DFT results

With LAK, we obtain for cubic SrNiO3 (Pm-3m, no. 221) (remark: doubtful) a net moment of 0.18 μB per atom. With r²SCAN+rVV10, we obtain for B1 ThAs a net moment of 0.00 μB per atom. Calculations on cubic MnZn3Pt12 (Im-3m, no. 229) with PBEsol yield a net moment of 0.24 μB per atom. With HSE06, we obtain for M'-type GdTaO4 (remark: the magnetic order is undecided) a net moment of 0.00 μB per atom. Measurements on GdTaO4 (C2/c) find a saturation moment per atom of 1.147 μB (powder, saturating magnetisation at 2 K and 9 T).